Formula; Symmetry; Case; Functional; Remark; Result; expt.
MgCd3Te4; Pmm2; Ga substituting for Cd (site 1 of 2), 1 in 12; DD-r²SCANH; doubtful; net spin magnetisation per cell 1 μ_B; -
AgAu2Sn6; C2/m; -; r2SCAN; -; "principal component of the electric field gradient at the silver site 9.85 ×10²¹ V/m²; EFG asymmetry parameter η at the Ag site 0.26"; -
MgO (100)/InGaO3 (11-20) stack; -; -; r²SCAN+rVV10; -; "work of separation (WoS) 1.07 J m⁻²; smallest cross-interface atomic separation 2.19 Å; interface dipole potential -0.699 eV"; -
Ba5Ir2O10; C2221; (110) surface, half a layer of Ba4O2 termination above O, from the bulk band edges; r2SCAN; -; surface EA 2.59 eV; -
amorphous Sr0.2Ti0.2O0.6; -; oxygen-site fluorine, mean over sites; HSE06; "this method missed its lab check; a learned potential made the glass"; "vertical defect level above Ev, charge state 0 to +1 2.50 eV; vertical charge transition level below the CBM, charge 0 to +1 2.31 eV"; -
Ac2MgN2I2; I4/mmm; -; r²SCAN+rVV10; -; VB1–VB2 splitting 0.76 eV; -
Bi3InTe6; R3m; -; r²SCAN+rVV10; -; bulk modulus K 30 GPa; -
half-Heusler ScNiSb; F-43m; -; r2SCAN; -; "mean vibrational wavenumber of the Sc sublattice 223 1/cm; mean vibrational wavenumber of the Ni sublattice 183 1/cm; mean vibrational wavenumber of the Sb sublattice 146 1/cm"; -
KBiS2 (10-14)/YNiSb (110) stack; -; -; r²SCAN+rVV10; -; "work of separation (WoS) 1.31 J m⁻²; smallest cross-interface atomic separation 2.30 Å"; -
liebenbergite (dinickel orthosilicate); -; -; r²SCAN+U; -; bulk modulus K 162 GPa; bulk modulus 165 GPa (olivine, 300 K, Brillouin spectroscopy)
YCu2ScO2Se2; P4mm; holes; HSE06 + spin-orbit coupling; -; "600 K Seebeck coefficient when doped to 1e+18 carriers per cubic centimeter 706 μV K⁻¹; 600 K Seebeck coefficient when doped to 1e+19 carriers per cubic centimeter 509 μV K⁻¹; 600 K Seebeck coefficient when doped to 1e+20 carriers per cubic centimeter 317 μV K⁻¹; 600 K Seebeck coefficient when doped to 1e+21 carriers per cubic centimeter 148 μV K⁻¹"; -
DyCdGa; P-62m; electrons in the conduction band; HSE06; -; "900 K Seebeck coefficient when doped to 1e+18 carriers per cubic centimeter -22 μV K⁻¹; 900 K Seebeck coefficient when doped to 1e+19 carriers per cubic centimeter -22 μV K⁻¹; 900 K Seebeck coefficient when doped to 1e+20 carriers per cubic centimeter -24 μV K⁻¹; 900 K Seebeck coefficient when doped to 1e+21 carriers per cubic centimeter -34 μV K⁻¹"; -
CaGe on an InGaP2 (001) substrate; -; -; r²SCAN with HSE06 band edges; this method failed its lab check; "barrier height ΦBn 0.35 eV; barrier height ΦBp 1.39 eV"; -
RbCd(CO3)F; P-6c2; -; HSE06; -; "computed direct gap Eg^dir 5.00 eV; computed SOC-corrected band gap 5.00 eV"; band gap 5.05 eV (powder, 295 K, UV-vis diffuse reflectance)
Zr2Ni2IrPtAl2; P-4m2; -; r2SCAN; -; "N(EF) including spin-orbit coupling 0.36 per eV per atom; cohesive energy with SOC 5.70 eV atom⁻¹"; -
Ba5LaPd4; C2/m; -; r2SCAN; -; "number of electrons in occupied 4d states per Pd atom 9.6; barycentre of the filled part of the Pd 4d band referenced to the Fermi energy -3.00 eV"; -
Mo2O4(P2O7); Pnma; lithium interstitial, in the growth that favours it most; r²SCAN with HSE06 band edges; further charges may be stable; "formation energy in the +1 charge state with the Fermi level at the valence band maximum -2.23 eV; formation energy in the 0 charge state with the Fermi level at the valence band maximum 0.78 eV"; -
Ca2PtAu2; C2/m; -; r2SCAN; -; "unscreened Drude ħω_p 3.72 eV; minimum unscreened plasma energy over polarizations 3.17 eV; energy of the lowest-lying plasmon 8.27 eV; fraction of incident sunlight absorbed by an opaque specimen 48 %; visible light transmittance of a 10 nm film 33 %; spectral width of the hyperbolic regime 0.00 eV"; -
LuZr2NbO8; I-4; -; HSE06; -; E_f -3.38 eV atom⁻¹; -
post-perovskite MgGeO3; Cmcm; holes; r²SCAN + spin-orbit coupling; -; "300 K Seebeck coefficient when doped to 1e+18 carriers per cubic centimeter 689 μV K⁻¹; 300 K Seebeck coefficient when doped to 1e+19 carriers per cubic centimeter 492 μV K⁻¹; 300 K Seebeck coefficient when doped to 1e+20 carriers per cubic centimeter 303 μV K⁻¹; 300 K Seebeck coefficient when doped to 1e+21 carriers per cubic centimeter 167 μV K⁻¹"; -
2D heterostructure MoTeS/BiOBr; -; -; r²SCAN+rVV10 with HSE06 band edges; -; conduction-band edge of MoTeS above that of BiOBr 0.0905 eV; -
Na2MnSi2O6; Pnnm; -; r²SCAN+U; -; average electron effective mass 0.46 m_0; -
InHTe; C2/m; -; r²SCAN+rVV10; -; "band-gap shift per unit pressure -381 meV/GPa; computed band-gap deformation potential dE_g/d ln V 2.05 eV; computed direct-gap volume deformation potential aV -0.47 eV; B 5.4 GPa"; -
TaIr6Ga; Fm-3m; (211) surface; r2SCAN; -; surface energy σ 2.80 J m⁻²; -
MgTiRhIn; P4mm; -; r2SCAN; -; g(EF) 0.25 per eV per atom; -
RuIr5Ga6; Immm; -; r2SCAN; -; bulk modulus K 245 GPa; -
Y2Te3; C2/c; -; r²SCAN+rVV10 shifted to the HSE06 gap; -; "computed absorption onset energy minus bandgap 0.67 eV; optical absorption edge at 10 μm⁻¹ (direct transitions only) 2.30 eV; linear absorption coefficient (direct transitions, 589 nm) 2.0 per μm; ideal solar cell efficiency η (thickness L = 0.5 μm, direct absorption) 15.3 %"; -
HfZrSi2O8; I-4m2; -; r2SCAN; -; bulk modulus K 232 GPa; -
Ta4AlC3 MAX phase; -; -; r2SCAN; -; E_f -0.66 eV atom⁻¹; -
MgCo2Ga; P4/mmm; -; r2SCAN; -; net magnetic moment μ 0.00 μB/atom; -
Cu2CdGeTe2Se2; C2; holes; r²SCAN + spin-orbit coupling; The undoped crystal's own electrons and holes change the coefficient by 10 μV/K or more up to 10¹⁸ per cm³ at 300 K, up to 10¹⁹ at 600 K and up to 10²⁰ at 900 K, and the second set's often at heavier doping and lower temperature too. Those values, of which some even have their sign reversed, hang on the gap, and on giving electrons and holes the same relaxation time. r2SCAN usually makes a gap too narrow. HSE06 gives these bands a gap of 0.69 eV; "largest ratio of power factor to scattering time at 300 K 7.9 ×10¹⁰ W/(m K² s); largest ratio of power factor to scattering time at 600 K 28 ×10¹⁰ W/(m K² s); largest ratio of power factor to scattering time at 900 K 51 ×10¹⁰ W/(m K² s)"; -
Ca2Hg; Pnma; -; r2SCAN; -; "CIELAB lightness L* 85; CIE a* -1; b* value 0.00; C* value in CIELAB color space 1"; -